DFT results

Task: estimate the r2SCAN result for Gd2ThO2N2 in R-3m.
Answer: calculated min. direct gap 2.65 eV

Task: estimate the r2SCAN result for Ba3Fe3O7 in C2/c.
Answer: enthalpy of formation -2.23 eV atom⁻¹

Q: What does WC give for CsHgF3 in Pm-3m (lattice parameters set to CsCdF3 values)?
A: The calculated minimum direct band gap is 3.455 eV.

Task: estimate the LDA result for Mg3PbSe4 in P-43m.
Answer: calculated electronic band gap 1.24 eV

Q: What does PBEsol give for defect chalcopyrite cadmium thioaluminate?
A: The enthalpy of formation is -0.97 eV atom⁻¹.

Q: What does LDA give for ZrCoP in F-43m (remark: without LO-TO splitting)?
A: The highest phonon wavenumber at q = 0 (without LO–TO splitting) is 309 cm⁻¹.

Q: What does r²SCAN+rVV10 give for sodium beryllium phosphate in P2_1/c?
A: The static relative permittivity is 5.1.

Task: estimate the LDA result for Li3Ga2 in R-3m.
Answer: density of states N(E) averaged over approximately E_F ± 0.2 eV 0.186 states/eV per atom

Q: What does r²SCAN+rVV10 give for the (0001) surface of CuMo2N3 in P-6m2?
A: The surface formation energy is 2.66 J m⁻².

Q: What does r2SCAN give for CaYNiH5 in Ama2?
A: The mass density is 3.94 g/cm³, the ΔE vs. competing phases is -3 meV per atom and the cohesive energy E_c is 3.44 eV atom⁻¹.

Q: What does r2SCAN give for BaPbBr2F2 in P4mm?
A: The mass density is 6.29 g/cm³, the ΔE vs. competing phases is 15 meV per atom and the cohesive energy E_c is 4.18 eV atom⁻¹.

Task: estimate the PBE result for zinc-blende cadmium telluride in F-43m (under biaxial strain of +1.5% in the (001) plane).
Answer: energy relative to the unstrained structure 1.887 meV per atom and average in-plane stress (tensile positive) 0.548 GPa

Q: What does optB86b-vdW give for BeCdSSe in P3m1 (under biaxial strain of -1.5% in the (0001) plane)?
A: The hole eff. mass (directional harmonic avg.) is 0.325 m_0, the energy relative to the unstrained structure is 3.420 meV per atom and the average in-plane stress (tensile positive) is -1.625 GPa.

Q: What does PET-OMat-S (machine-learned potential) give for Nb3TaN4 in P-6m2?
A: The stiffness matrix element C44 is 180.4 GPa, the ν (Hill average) is 0.273, the speed of sound (longitudinal, polycrystalline) is 7.595 km/s, the transverse sound velocity v_t of the polycrystalline aggregate is 4.243 km/s and the Debye temperature Θ_D from the average sound velocity is 634.5 K.

Q: What does HSE06 give for GST in Cm?
A: The calculated electronic band gap is 0.00 eV.
Experimentally, Ge2Sb2Te5 (amorphous) has an optical gap of 0.7 eV (approximate).

Task: estimate the LDA result for anatase TiO2 in I41/amd.
Answer: electron band mass 0.52 m_0
As measured, it has an electron mass of 1 m_e (anatase, smallest effective mass, slightly oxygen-deficient).

Q: What does r2SCAN give for Rb3NaF4 in R-3m?
A: The enthalpy of formation is -2.84 eV atom⁻¹.

Task: estimate the r2SCAN result for Y2BeMoO7 in Cm.
Answer: enthalpy of formation -2.97 eV atom⁻¹

Q: What does PBEsol+DMFT at 600 K with a fixed double counting, paramagnetic give for KCo4S4 in I4/m (double counting: fixed, kelvin: 600)?
A: The charge gap of the paramagnetic DMFT solution is 0.0 eV, the m*/m_band (DMFT) is 2.6, the DMFT Sommerfeld coefficient C_el/T per formula unit is 69.3 mJ/(mol K²), the largest long-lived local moment of the paramagnet along a single axis from dynamical mean-field theory is 1.1 μB and the largest instantaneous local magnetic moment along one axis from DMFT is 1.77 μB.

Q: What does r2SCAN give for NaSCN in Pmn21?
A: The mass density is 1.83 g/cm³, the ΔE vs. competing phases is 72 meV per atom and the cohesive energy E_c is 4.54 eV atom⁻¹.
When NaSCN (Pnma) is measured, the density is 1.73 g/cm³.

Q: What does PBE give for MgNi4In in F-43m?
A: The net spin moment is 0.00 μB per atom.

Q: What does rev-vdW-DF2 give for Tl2PtBr4 in Cmmm?
A: The net spin moment is 0.00 μB per atom.

Q: What does r2SCAN give for SiO2 in Fd-3m?
A: The effective hole mass m_h* along the direction of largest mass is 1.79 m_0, the vertical energy spacing from the valence band edge to the next band below is 1.01 eV, the minimum CB to CB+1 separation ΔE_min around the CBM is 3.54 eV, the minimum splitting between the top two valence bands near the VBM is 0.00 eV, the energy separation between the CBM and the opposite-spin conduction band edge is 0.00 eV and the energy separation between the VBM and the opposite-spin valence band edge is 0.00 eV.

Task: estimate the PET-OMat-S (machine-learned potential) result for SrCuP in P6_3/mmc.
Answer: cell volume per atom 21.0 Å^3/atom

Q: What does PBEsol give for ZrSn2 in Fddd?
A: The λ × mean-squared phonon energy is 70 meV² and the logarithmic average phonon frequency ω_log is 14.2 meV.

Q: What does r2SCAN give for BaCaGa4O8 in Imm2?
A: The enthalpy of formation is -2.47 eV atom⁻¹.

Task: estimate the the Bethe-Salpeter equation (on r²SCAN's bands) result for Ba3SrNb2O9 in P6_3/mmc.
Answer: total oscillator strength f_tot of the first bright exciton 0.13 per nm³, singlet–triplet exchange splitting of the lowest exciton 95.5 meV, first bright exciton's oscillator strength in its most strongly absorbed polarisation 0.2 per nm³, lowest singlet exciton binding energy from the Bethe–Salpeter equation 1.170 eV, energy offset ΔE of the lowest optically bright exciton from the lowest singlet state 263 meV and splitting between the lowest singlet and the first non-dark singlet 263 meV

Task: estimate the r2SCAN result for Fr2YAcS4 in P-3m1 (remark: without LO-TO splitting).
Answer: highest phonon wavenumber at q = 0 (without LO–TO splitting) 275 cm⁻¹

Task: estimate the GW (G₀W₀@PBE) result for rock-salt strontium telluride in Fm-3m (+1.6% biaxial strain in (001), no Poisson relaxation).
Answer: calculated electronic band gap 2.88 eV
As measured, unstrained SrTe (Fm-3m) has a smallest direct gap of 3.6 eV (optical spectroscopy).

Task: estimate the r2SCAN result for Ti3Ni3ZnSi2 in P-62m.
Answer: cell volume per atom 13.2 Å^3/atom

Q: What does HSE06 give for cubic Rb3Bi?
A: The calculated electronic band gap is 0.63 eV.

Q: What does AM05 give for WCSi in I4mm?
A: The enthalpy of formation is 0.39 eV atom⁻¹.